Simulation summary

Q: What does DFT (PBEsol) give for Co₁₀NiPtAl₄ (space group #44) (-4.5% [100] uniaxial strain)?
A: The unit-cell parameter a is 4.790 Å, the lattice parameter b is 8.230 Å, the lattice parameter c is 9.037 Å, the density is 8.866 g/cm^3, the mean nearest-neighbor separation is 2.374 Å and the shortest bond length from Ni to its first coordination sphere is 2.397 Å.

Task: estimate the r2SCAN meta-GGA result for Nb₅Ni (space group #65) (-2% [001] uniaxial strain).
Answer: unit-cell parameter a 4.598 Å, lattice parameter b 13.42 Å, lattice parameter c 3.233 Å, density 8.712 g/cm^3, mean nearest-neighbor separation 2.717 Å and shortest bond length from Nb to its first coordination sphere 2.713 Å

Q: What does DFT (PBE) give for RbBiGeS4 (space group P21/c)?
A: The unit-cell parameter a is 6.736 Å, the lattice parameter b is 6.963 Å, the lattice parameter c is 18.303 Å and the lattice parameter β is 107.61 deg.

Task: estimate the r2SCAN meta-GGA result for PbSiGe6 (space group I-4).
Answer: unit-cell parameter a 5.797 Å, lattice parameter c 11.59 Å, density 5.722 g/cm^3, mean nearest-neighbor separation 2.474 Å, shortest bond length from Pb to its first coordination sphere 2.674 Å and distance from Pb to its farthest first-shell neighbor 2.674 Å

Q: What does r2SCAN meta-GGA give for Fe₂Pd₈Sb (space group #12)?
A: The unit-cell parameter a is 13.88 Å, the lattice parameter b is 4.035 Å, the lattice parameter c is 6.159 Å, the density is 10.86 g/cm^3, the mean nearest-neighbor separation is 2.610 Å and the β (conventional cell) is 105.9 deg.

Task: estimate the r2SCAN meta-GGA result for Sn substituting for Si (site 6 of 6) in Si2CGe (space group Pmm2) (1 in 24).
Answer: unit-cell parameter a 3.494 Å, lattice parameter b 3.474 Å, lattice parameter c 15.10 Å, average distance from the impurity site to the 4 nearest atoms 2.481 Å and change in average atomic volume 1.289 %

Task: estimate the r2SCAN meta-GGA result for SnSi₅ (space group #156) (+3% equibiaxial strain in (0001)).
Answer: unit-cell parameter a 4.095 Å, lattice parameter c 9.670 Å, density 3.064 g/cm^3, mean nearest-neighbor separation 2.404 Å, shortest bond length from Si to its first coordination sphere 2.346 Å and distance from Si to its farthest first-shell neighbor 2.604 Å

Task: estimate the DFT (PBEsol) result for RuCo2Ni (space group Cm) (+1.5% biaxial strain in the (010) plane).
Answer: unit-cell parameter a 8.410 Å, lattice parameter b 2.487 Å, lattice parameter c 4.409 Å, density 10.15 g/cm^3, mean nearest-neighbor separation 2.483 Å and shortest bond length from Co to its first coordination sphere 2.479 Å

Task: estimate the r2SCAN meta-GGA result for Ga₄Se₃S₅ (space group #1) (-1.2% equibiaxial strain in (001)).
Answer: unit-cell parameter a 6.427 Å, lattice parameter b 7.240 Å, lattice parameter c 7.516 Å, density 3.914 g/cm^3, mean nearest-neighbor separation 2.266 Å and shortest bond length from Ga to its first coordination sphere 2.188 Å

Q: What does r2SCAN meta-GGA give for Pb substituting for Al (site 3 of 3) in InGaAl2P4 (space group P-4m2) (1 in 8)?
A: The unit-cell parameter a is 3.971 Å, the lattice parameter c is 22.59 Å, the average distance from the impurity site to the 4 nearest atoms is 2.687 Å and the change in average atomic volume is 2.744 %.

Task: estimate the r2SCAN meta-GGA result for Sr₂PdAuIn₄ (space group #38) (remark: doubtful: the k-mesh, or the interpolation on it, may be too coarse).
Answer: unit-cell parameter a 7.859 Å and lattice parameter c 11.20 Å

Task: estimate the HSE06 hybrid DFT result for the P_O defect (4-fold site) in monoclinic Ba₂BiTaO₆ (1 out of 18).
Answer: unit-cell parameter a 10.78 Å, lattice parameter b 6.187 Å, lattice parameter c 6.143 Å, average distance from the dopant atom to the nearest neighboring atom 2.628 Å and change in average atomic volume 7.674 %

Q: What does DFT (PBE) give for Sc₃Ni₂Si₃ (space group #63)?
A: The unit-cell parameter a is 3.974 Å, the lattice parameter b is 9.697 Å and the lattice parameter c is 13.09 Å.
Experimentally, it has a = 3.981, b = 9.688, c = 13.111 Å (diffraction, on the paper's own axes).

Q: What does r2SCAN meta-GGA give for Nb6PdGa (space group Pm-3)?
A: The unit-cell parameter a is 5.167 Å, the density is 8.831 g/cm^3 and the mean nearest-neighbor separation is 2.634 Å.

Q: What does r2SCAN meta-GGA give for substitutional K on the Ti site in epsilon-Ti$_{2}$N (space group No. 136) (1 in 16)?
A: The unit-cell parameter a is 5.013 Å, the lattice parameter c is 3.058 Å, the average distance from the impurity site to the 3 nearest atoms is 2.387 Å and the change in average atomic volume is 4.299 %.

Task: estimate the HSE06 hybrid DFT result for BSb (space group P42/mnm).
Answer: unit-cell parameter a 6.394 Å, lattice parameter c 3.690 Å, density 5.837 g/cm^3, mean nearest-neighbor separation 2.245 Å and average distance d_avg from B to the 4 nearest atoms 2.269 Å

Q: What does r2SCAN meta-GGA give for Ge substituting for Al in NbCo3Ni3Al (space group Amm2) (1 in 4)?
A: The unit-cell parameter a is 4.148 Å, the lattice parameter b is 4.991 Å, the lattice parameter c is 8.999 Å, the average distance from the impurity site to the 12 nearest atoms is 2.547 Å and the change in average atomic volume is 0.085 %.

Q: What does HSE06 hybrid DFT give for Cd₂HgSe₂Te (space group #8)?
A: The unit-cell parameter a is 14.76 Å, the lattice parameter b is 4.455 Å, the lattice parameter c is 6.283 Å, the density is 6.315 g/cm^3, the mean nearest-neighbor separation is 2.693 Å and the β (conventional cell) is 115.2 deg.

Task: estimate the r2SCAN meta-GGA result for CaIn5O8 (space group F-43m) (at 15 GPa).
Answer: unit-cell parameter a 9.027 Å, density 6.702 g/cm^3, mean nearest-neighbor separation 2.129 Å, shortest bond length from O to its first coordination sphere 2.111 Å, distance from O to its farthest first-shell neighbor 2.178 Å and relative change in volume ΔV/V_0 -8.460 %

Task: estimate the r2SCAN meta-GGA result for Zn substituting for Mo (site 1 of 2) in MoN (space group P63/mmc) (6.25% Zn).
Answer: unit-cell parameter a 2.847 Å, lattice parameter c 11.40 Å, average distance from the impurity site to the 6 nearest atoms 2.251 Å and change in average atomic volume 0.103 %

Task: estimate the DFT (PBEsol) result for CeTeCl (space group #129).
Answer: unit-cell parameter a 4.406 Å, lattice parameter c 8.136 Å, density 6.374 g/cm^3, mean nearest-neighbor separation 3.039 Å and min. internuclear distance 2.945 Å

Task: estimate the LAK result for monoclinic GeP.
Answer: unit-cell parameter a 16.561 Å, lattice parameter b 3.683 Å, lattice parameter c 9.778 Å and lattice parameter β 106.74 deg
Measurements on GeP (C2/m) find a = 15.195, b = 3.634, c = 9.194 Å (single crystal, single-crystal X-ray diffraction, on the paper's own axes).

Task: estimate the HSE06 hybrid DFT result for SiO₂ (space group #180) (+2.4% [0001] uniaxial strain).
Answer: unit-cell parameter a 5.014 Å, lattice parameter c 5.675 Å, density 2.422 g/cm^3, mean nearest-neighbor separation 1.610 Å, shortest bond length from Si to its first coordination sphere 1.610 Å and distance from Si to its farthest first-shell neighbor 1.610 Å
Experimentally, unstrained SiO2 (β-quartz, P6222) has a = 5.01, c = 5.47 Å (high-temperature phase) and a density of 2.53 g/cm³ (high-temperature phase).

Q: What does r2SCAN meta-GGA give for CuNiO2 (space group Pmmm) (+1% uniaxial strain along [010])?
A: The unit-cell parameter a is 2.795 Å, the lattice parameter b is 2.899 Å, the lattice parameter c is 15.13 Å, the density is 6.266 g/cm^3, the mean nearest-neighbor separation is 1.890 Å and the shortest bond length from Ni to its first coordination sphere is 1.862 Å.

Q: What does r2SCAN meta-GGA give for Cu₃Se₂ (space group #155) (under an applied pressure of 8 GPa)?
A: The unit-cell parameter a is 6.110 Å, the lattice parameter c is 7.172 Å, the density is 7.489 g/cm^3, the mean nearest-neighbor separation is 2.400 Å, the shortest bond length from Cu to its first coordination sphere is 2.400 Å and the distance from Cu to its farthest first-shell neighbor is 2.578 Å.
As measured, Cu3Se2 (umangite, P-421m) at ambient pressure has a density of 6.59 g/cm³ (calculated from unit cell, X-ray cell).

Task: estimate the r2SCAN+D3(BJ) result for the I_Te defect (site 2 of 2) in BiTe₂Br₄ (space group #2) (1 out of 8).
Answer: unit-cell parameter a 7.249 Å, lattice parameter b 7.718 Å, lattice parameter c 9.492 Å, average distance from the impurity site to the 2 nearest atoms 2.870 Å and change in average atomic volume 4.394 %

Q: What does r2SCAN meta-GGA give for PbZnSeTe (space group P2/m)?
A: The unit-cell parameter a is 7.200 Å, the lattice parameter b is 4.204 Å, the lattice parameter c is 7.354 Å, the density is 7.527 g/cm^3, the mean nearest-neighbor separation is 2.853 Å and the average distance d_avg from Zn to the 6 nearest atoms is 2.834 Å.

Q: What does DFT (PBE) give for α-KHF₂?
A: The unit-cell parameter a is 5.750 Å and the lattice parameter c is 6.928 Å.
In the lab, KHF2 (I4/mcm) shows a = 5.68, c = 6.82 Å (F5_2 type).

Q: What does r2SCAN meta-GGA give for Zn₂GeSiAs₄ (space group #121)?
A: The unit-cell parameter a is 5.564 Å, the lattice parameter c is 11.35 Å, the density is 5.019 g/cm^3, the mean nearest-neighbor separation is 2.407 Å and the average distance d_avg from Zn to the 4 nearest atoms is 2.421 Å.

Q: What does r2SCAN meta-GGA give for the Co_Pt defect (site 1 of 3) in Zr₃Pt₄ (space group #148) (1 out of 16)?
A: The unit-cell parameter a is 12.55 Å, the lattice parameter c is 5.539 Å, the average distance from the impurity site to the 8 nearest atoms is 2.715 Å and the change in average atomic volume is -1.171 %.

Task: estimate the LAK result for CeIn₃ (space group #221).
Answer: unit-cell parameter a 4.828 Å
As measured, it has a = 4.691 Å (AuCu3 type).

Task: estimate the HSE06 hybrid DFT result for the Te_Br defect (site 2 of 5) in CsHf₂Br₉ (space group #13) (1 out of 36).
Answer: unit-cell parameter a 10.65 Å, lattice parameter b 7.289 Å, lattice parameter c 13.55 Å, average distance from the dopant atom to the nearest neighboring atom 2.796 Å and change in average atomic volume 0.469 %